| Formula | Space group | measured | Method | Result |
|---|---|---|---|---|
| orthorhombic RbPo | Pbam | - | r2SCAN+rVV10 | calculated direct gap Eg^dir 0.92 eV; calculated band-gap energy (incl. SOC) 0.55 eV |
| rhombohedral silver tantalum oxide (Ag2Ta4O11) | R-3c | band gap = 3.9 eV (powder) | DFT-HSE06 | calculated direct gap Eg^dir 4.22 eV; calculated band-gap energy (incl. SOC) 4.12 eV; volumetric mass density 9.00 g/cm³; energy above the convex hull of competing phases -18 meV atom⁻¹ |
| α-Hf2O9P2 | - | - | DFT-HSE06 | calculated direct gap Eg^dir 6.96 eV; calculated band-gap energy (incl. SOC) 6.76 eV; calculated smallest direct gap including spin–orbit coupling (SOC) 6.95 eV |
| CeHBr2 | R3m | - | DFT-HSE06 | calculated direct gap Eg^dir 4.21 eV |
| monoclinic VLi2O2F2 | Cm | - | DFT-HSE06 | calculated direct gap Eg^dir 2.72 eV |
| rhombohedral AcBaSbTe | R3m | - | DFT-HSE06 | calculated direct gap Eg^dir 1.35 eV; calculated band-gap energy (incl. SOC) 0.79 eV; calculated smallest direct gap including spin–orbit coupling (SOC) 1.17 eV |
| orthorhombic BiAs3O6 | Pnma | - | DFT-HSE06 | calculated direct gap Eg^dir 4.37 eV |
| monoclinic potassium protactinium bromide (K3PaBr6) | P2_1/c | - | DFT-HSE06 | calculated direct gap Eg^dir 1.72 eV |
| orthorhombic CdP2 | - | CdP2 (P43212): band gap = 2.06 eV (single crystal, 300 K) | r2SCAN+rVV10 | calculated direct gap Eg^dir 1.91 eV |
| Hg3CdS4 | I-42m | - | GW (G0W0@HSE06) | calculated direct gap Eg^dir 1.05 eV; QP weight at the VBM 0.76; QP renormalization factor Z_CBM 0.80; calculated band-gap energy (incl. SOC) 0.99 eV; calculated smallest direct gap including spin–orbit coupling (SOC) 0.99 eV |
| monoclinic lithium manganese chromium oxide (Li2MnCrO4) | C2/c | - | r2SCAN+U | calculated direct gap Eg^dir 1.72 eV |
| triclinic C8H16N2O12Se2V2 | P-1 | - | DFT-HSE06 | calculated direct gap Eg^dir 3.68 eV |